Au3VO4 (P-3m1) by DFT (r2SCAN) -> density 8.11 g/cc, energy relative to competing phases 181 meV per atom
Zn9CuRu2 (P4/mmm, no. 123) by DFT (r2SCAN) -> principal EFG component Vzz at the Ru site -3.96 ×10²¹ V/m², ruthenium electric field gradient (EFG) asymmetry parameter 0.00, magnitude of CQ(Ru) 44.0 MHz, frequency of the uppermost Ru NQR line 13.2 MHz, principal EFG component Vzz at the Cu site 0.35 ×10²¹ V/m², copper electric field gradient (EFG) asymmetry parameter 0.00
AlLi2BS4 (I-4, no. 82) by MACE-MPA-0+D3(BJ) (machine-learned potential) -> E_form -1.13 eV/atom
Sc4Co7Ge6 (Im-3m) by DFT (r2SCAN) -> mean phonon frequency ⟨ω⟩ for Sc atoms 216 1/cm, mean phonon frequency ⟨ω⟩ for Co atoms 210 1/cm, mean phonon frequency ⟨ω⟩ for Ge atoms 191 1/cm
sphene (TiCaSiO5) (C2/c, no. 15) by rVV10, Reuss's bound, as under hydrostatic pressure -> bulk modulus B 123 GPa [expt.: bulk modulus = 131.4 GPa (titanite structure, A2/a, isothermal, high-pressure phase, fit to data above 3.6 GPa, K' fixed at 4, high-pressure X-ray diffraction)]
Rh2ScGe (I4/mmm, no. 139), (001) slab, top layer a half layer of ScGe, then 2 Rh by DFT (r2SCAN) -> surface energy per unit area 1.81 J m-2
SnCrSe4 (C2/m, no. 12) by r2SCAN+rVV10 -> principal EFG component Vzz at the Cr site -1.37 ×10²¹ V/m², chromium electric field gradient (EFG) asymmetry parameter 0.30, magnitude of CQ(Cr) 4.96 MHz, frequency of the uppermost Cr NQR line 2.52 MHz, principal EFG component Vzz at the Sn site -1.66 ×10²¹ V/m², tin electric field gradient (EFG) asymmetry parameter 0.92
CoMn4Hf5 (P4/mmm, no. 123) by DFT (r2SCAN) -> d(log moment)/d(log volume) 1.22, bulk modulus 120 GPa
CuCaSrGe2Si (Fmmm, no. 69) by DFT (r2SCAN) -> principal EFG component Vzz at the Ge site 7.01 ×10²¹ V/m², germanium electric field gradient (EFG) asymmetry parameter 0.24, magnitude of CQ(Ge) 33.2 MHz, frequency of the uppermost Ge NQR line 5.51 MHz, principal EFG component Vzz at the Si site 2.44 ×10²¹ V/m², silicon electric field gradient (EFG) asymmetry parameter 0.69
Mn31SbO32 (Cm, no. 8) by r2SCAN+U -> density 5.41 g/cc, energy relative to competing phases 62 meV per atom, electronic DOS g(EF) 0.05 per eV per atom
Zr4N5 (Cmcm, no. 63) by DFT (r2SCAN) -> average volume per atom 12.3 Å³/atom
PtPd3La2Si4 (P-4m2, no. 115) by DFT (r2SCAN) -> plasma frequency 4.38 eV, rms electron group velocity at EF 5.03 ×10⁵ m/s, product of electrical resistivity ρ and carrier mean free path λ 13.7 ×10⁻¹⁶ Ω m², lowest plasma frequency ωp 2.64 eV, ħω_p (max) 5.03 eV, ρ × λ (best axis) 10.6 ×10⁻¹⁶ Ω m²
PbSnGe2Si2 (P-1, no. 2) by vdW-DF2 (remark: doubtful: it includes the strain energy of another functional's geometry) -> ΔH_mix relative to SnGeSi (C2/m) and PbGeSi (C2/m) 7.843 meV per atom
bilayer with In2Se3-tet on top of PtTeSe by r2SCAN+rVV10 with HSE06 band edges (remark: this method failed a lab check: barrier for holes) -> valence band step from In2Se3-tet to PtTeSe -0.0780 eV
MgSnO3 (P21/m), -2.4% uniaxial strain along [010] by rigid-ion Morse (force field) -> frequency of the lowest Γ-point optical mode (negative values denote imaginary frequencies) 96.56 1/cm
luzonite-type GaIn3As4 (P-43m, no. 215), (210) slab, top layer As, then 2 In and, on the other side, top layer As, then InGa by r2SCAN+rVV10 -> mean surface excess energy per unit area 0.91 J m-2, average tensile surface stress (τ11 + τ22)/2 1.7 N/m
RhSbP (P21/c, no. 14) by DFT (r2SCAN) -> principal EFG component Vzz at the P site -5.77 ×10²¹ V/m², phosphorus electric field gradient (EFG) asymmetry parameter 0.60
Mn2Gd2O7 (C2/m, no. 12), uniaxial [100] strain of -3.6% by DFT (r2SCAN) -> magnetic moment 1.82 μB/atom
SrPb2O2F2 (C2/m) by r2SCAN+rVV10 -> average volume per atom 19.0 Å³/atom
RuPd4Zn5 (Pmmm) by DFT (r2SCAN) -> Ru 4d partial density of states at the Fermi level per eV per Ru atom 1.13, Pd 4d partial density of states at the Fermi level per eV per Pd atom 0.12, Zn 3d partial density of states at the Fermi level per eV per Zn atom 0.011
Cu4ZnRh (F-43m, no. 216) by DFT-PBEsol -> intrinsic resistivity at 300 K 13.9 uOhm cm
In2Ba3O6 (I4/mmm, no. 139) by G0W0 with spin-orbit coupling -> calculated Eg 2.52 eV [expt.: band gap = 2.8 eV (tetragonal, powder)]
spiroffite (Mn2Te3O8), temperature: 300 K by r2SCAN+U -> phonon thermal conductivity in the a direction inside one 100 nm grain 1.7 W m⁻¹ K⁻¹, intragranular κ_lat along the b axis (grain size 100 nm) 1.3 W m⁻¹ K⁻¹, single-grain lattice thermal conductivity κl (c axis, 100 nm grain) 1.7 W m⁻¹ K⁻¹
SnRuY2 (P4/mmm, no. 123) by DFT (r2SCAN) -> ε2 at 3 eV excluding the intraband (Drude) term 16, ε2 at 5 eV excluding the intraband (Drude) term 7.8
YCsSiO4 (P21/m, no. 11) by DFT (r2SCAN) -> hole effective mass along b 1.8 mₑ, hole effective mass along a 8.8 mₑ
IrAgLa2O6 (R-3, no. 148) by DFT (r2SCAN) -> distance to the convex hull 62 meV per atom, cohesive energy per atom 5.66 eV/atom, density 8.10 g/cc, energy of formation including the spin-orbit interaction -2.176 eV/atom
beta-HgS, (110) slab by r2SCAN+rVV10 (remark: perhaps lowered by a distortion) -> surface energy per unit area 0.35 J m-2
LuAsSe (Pnma), electrons by r2SCAN + SOC (remark: The undoped crystal's own electrons and holes change the coefficient by 10 μV/K or more up to 10¹⁹ per cm³ at 300 K, up to 10²⁰ at 600 K and up to 10²⁰ at 900 K, and the second set's often at heavier doping and lower temperature too. Those values hang on the gap, and on giving electrons and holes the same relaxation time. r2SCAN usually makes a gap too narrow) -> Seebeck coefficient at 300 K and a carrier concentration of 1e+18 cm⁻³ -60 uV/K, Seebeck coefficient at 300 K and a carrier concentration of 1e+19 cm⁻³ -185 uV/K, Seebeck coefficient at 300 K and a carrier concentration of 1e+20 cm⁻³ -131 uV/K, Seebeck coefficient at 300 K and a carrier concentration of 1e+21 cm⁻³ -25 uV/K
low-temperature PbTl3Br5 by r2SCAN+rVV10 shifted to the HSE06 gap -> na(589 nm) 2.43, refractive index at 589 nm for light polarized along b 2.45, refractive index nc at 589 nm 2.46
zinc-blende BeS (F-43m), S migration by the vacancy mechanism, charge: -2, path: the easiest by HSE06 on a learned potential's paths -> migration barrier 2.50 eV
CoNi2S3 (P3m1, no. 156) by hybrid DFT (HSE06) -> calculated Eg 0.00 eV
AgPd2La2 (P4/mbm, no. 127) by DFT (r2SCAN) -> phonon cutoff energy 18 meV